Computed values

We ran DFT-r2SCAN on barium silver lithium selenide (BaAgLiSe2) (Cmme) and found that its calculated smallest direct gap is 1.939 eV.

When RbAg2PS4 (I-42m) is calculated with DFT (LDA), the calculated smallest direct gap is 1.668 eV.

When potassium thallium iodide (KTlI2) (R-3m) (at 4 GPa) is calculated with WC, the calculated smallest direct gap is 2.696 eV.

We ran evGW@r2SCAN on scandium gold telluride (ScAuTe2) (R-3m) and found that its calculated smallest direct gap is 2.325 eV.

We ran PBE0 on Cd2OSe (I-42d) and found that its calculated smallest direct gap is 1.476 eV.

In the lab, BaCuSF (P4/nmm) shows a band gap of 3.2 eV (298 K, bulk sample, undoped). We ran DFT-PBEsol on the (100) surface of BaCuSF (P4/nmm) (4.0 Å film) and found that its calculated smallest direct gap is 1.040 eV.

When BaYCuS3 (Cmcm) is calculated with r2SCAN+D3(BJ), the calculated smallest direct gap is 1.589 eV.

When Si4GeSn3 (Pmm2) is calculated with DFT-HSE06, the calculated smallest direct gap is 0.502 eV.

We ran DFT-HSE06 on PbZrO3 (lead(II) zirconate) (R-3c) and found that its calculated smallest direct gap is 3.797 eV.

When NaCuZnSnSe4 (I-4) is calculated with DFT-HSE06, the calculated smallest direct gap is 1.335 eV and the hole mass (harmonic mean over directions) is 0.438 m_e.

We ran PBEsol0 on HfTi2SiO8 (Cmm2) (at 4.5 GPa) and found that its calculated smallest direct gap is 4.132 eV.

When SbCl5 (antimony(V) chloride) (P63/mmc) is calculated with r2SCAN+D3(BJ), the calculated smallest direct gap is 1.972 eV.

We ran DFT-HSE06 on lead lanthanum zirconium oxide (PbLa2ZrO6) (R32) and found that its calculated smallest direct gap is 2.761 eV.

We ran r2SCAN+D3(BJ) on C13H16Ru (P-1) (at 6 GPa) and found that its calculated smallest direct gap is 3.425 eV.

We ran TASK on lithium titanium nitride (Li2TiN2) (P-3m1) (+1.2% strain applied along the [1-100] axis) and found that its calculated smallest direct gap is 2.009 eV.

When Pb2CdS2Se (Imm2) (under +0.75% shear between [001] and [100]) is calculated with DFT-r2SCAN, the calculated smallest direct gap is 1.429 eV.

When Pb2SnSiP4 (I-4) is calculated with DFT-HSE06, the calculated smallest direct gap is 0.779 eV and the hole mass (harmonic mean over directions) is 0.433 m_e.

We ran optB88-vdW on RbCdIrBr4Cl2 (C2) (biaxially strained by +3.6% in the (100) plane) and found that its calculated smallest direct gap is 1.736 eV.

We ran GW (G₀W₀@r2SCAN) on Cd3Hg2S4Te (Imm2) and found that its calculated smallest direct gap is 0.667 eV.

When GeSeS (P2/m) is calculated with r2SCAN+SOC, the calculated smallest direct gap is 0.429 eV.

We ran DFT-r2SCAN on GeClI (Pnma) and found that its calculated smallest direct gap is 2.801 eV.

We ran TASK on intermetallic Ba3Bi2 (P-3m1) (same cell size and shape as Sr3Bi2) and found that its calculated smallest direct gap is 1.068 eV.

We ran DFT-HSE06 on the (010) face of beryllium mercury zinc telluride (BeHgZnTe3) (Imm2) (thickness t = 4.3 Å) and found that its calculated smallest direct gap is 2.325 eV.

Experiment gives BN (hexagonal (h-BN), P63/mmc) a smallest direct gap of 6.45 eV (film, doped, 300 K, photocurrent excitation spectroscopy). When BN (P-6m2) (-4.5% uniaxial strain along [1-100]) is calculated with r2SCANh, the calculated smallest direct gap is 5.865 eV.